Computed values

Q: What does DFT-r2SCAN give for CaAuAl2 (space group Cmcm, no. 63)?
A: The bulk elastic modulus is 71 GPa.

Task: estimate the r2SCAN+rVV10 result for K2SnTe3 (space group Cmce).
Answer: bulk elastic modulus 19 GPa

Task: estimate the r2SCAN+U result for GdFe3(BO3)4 (space group R32).
Answer: bulk elastic modulus 181 GPa

Task: estimate the MACE-MPA-0 (machine-learned potential) result for Rb2BaSrI6 (space group R3).
Answer: bulk elastic modulus 14 GPa

Task: estimate the DFT-r2SCAN result for Ti3Al2O (space group P4132, no. 213).
Answer: bulk elastic modulus 158 GPa

Q: What does DFT-r2SCAN give for scheelite CaWO4?
A: The bulk elastic modulus is 85 GPa.
As measured, CaWO4 (I41/a) has a bulk modulus of 74 GPa (scheelite, powder, ADXRD in diamond-anvil cell).

Q: What does r2SCAN+rVV10 give for Hf2Ge2TeSe (space group P4mm, no. 99)?
A: The bulk elastic modulus is 69 GPa.

Q: What does DFT-r2SCAN give for PtCu7 (space group Fm-3m, no. 225)?
A: The bulk elastic modulus is 178 GPa.

Q: What does DFT-r2SCAN give for Zr6CrSb2 (space group P-62m, no. 189)?
A: The bulk elastic modulus is 106 GPa.

Q: What does MACE-MPA-0 (machine-learned potential) give for YScAg4 (space group Cmmm)?
A: The bulk elastic modulus is 84 GPa.

Q: What does DFT-r2SCAN give for CaYNi4Si4 (space group P4/mmm, no. 123)?
A: The bulk elastic modulus is 129 GPa.

Q: What does DFT-r2SCAN give for DyCuSn (space group P63mc, no. 186)?
A: The bulk elastic modulus is 86 GPa.

Q: What does DFT-PBEsol give for MgZnCd2S2Se2 (space group Pm, no. 6)?
A: The bulk elastic modulus is 58 GPa.

Q: What does r2SCAN+rVV10 give for ordered Bi2Te2.5Se0.5 (space group C2/m, no. 12)?
A: The bulk elastic modulus is 31 GPa.

Task: estimate the r2SCAN+rVV10 result for HfTaSe (space group P4/nmm, no. 129).
Answer: bulk elastic modulus 79 GPa

Task: estimate the r2SCAN+rVV10 result for Rb2BaSnTe4 (space group I-42m, no. 121).
Answer: bulk elastic modulus 18 GPa

Q: What does r2SCAN+rVV10 give for Bi8Te9 (space group R-3m, no. 166)?
A: The bulk elastic modulus is 32 GPa.

Task: estimate the PET-OMat-S (machine-learned potential) result for ordered Hf0.5Zr0.5Pd3 (space group P4/mmm, no. 123).
Answer: bulk elastic modulus 170 GPa

Q: What does DFT-r2SCAN give for ordered LaGa0.5Al1.5 (space group Pmm2, no. 25)?
A: The bulk elastic modulus is 66 GPa.

Q: What does r2SCAN+rVV10 give for TaC (space group P63/mmc)?
A: The bulk elastic modulus is 340 GPa.
In experiments on TaC (Fm-3m), the bulk modulus is 330 GPa.

Task: estimate the DFT-r2SCAN result for Sc2Fe2CP2 (space group C2/m).
Answer: bulk elastic modulus 116 GPa

Task: estimate the DFT-r2SCAN result for Mg3CrN4 (space group Pmn21, no. 31).
Answer: bulk elastic modulus 135 GPa

Task: estimate the DFT-r2SCAN result for Ba2Mg6Sn3 (space group P-62m, no. 189).
Answer: bulk elastic modulus 37 GPa

Task: estimate the DFT-r2SCAN result for CoCuGa2 (space group P4/mmm, no. 123).
Answer: bulk elastic modulus 149 GPa

Q: What does DFT-r2SCAN give for Ti4Rh7Si6 (space group Im-3m)?
A: The bulk elastic modulus is 208 GPa.

Q: What does DFT-r2SCAN give for La3PdGa3Si2 (space group P-62m, no. 189)?
A: The bulk elastic modulus is 79 GPa.

Q: What does DFT-r2SCAN give for Li5Cu2Ni3O10 (space group P-1, no. 2)?
A: The bulk elastic modulus is 137 GPa.

Task: estimate the DFT-r2SCAN result for Co5Sn7 (space group I4mm, no. 107).
Answer: bulk elastic modulus 98 GPa

Q: What does DFT-r2SCAN give for Sr4Au3Sb (space group I4/mmm)?
A: The bulk elastic modulus is 42 GPa.

Q: What does DFT-PBEsol give for In6PSb5 (space group Pmm2, no. 25)?
A: The bulk elastic modulus is 46 GPa.

Task: estimate the DFT-r2SCAN result for Fe2Pt9In (space group P4/mmm, no. 123).
Answer: bulk elastic modulus 237 GPa

Q: What does DFT-r2SCAN give for Mn2Pd9Ag (space group P4/mmm)?
A: The bulk elastic modulus is 161 GPa.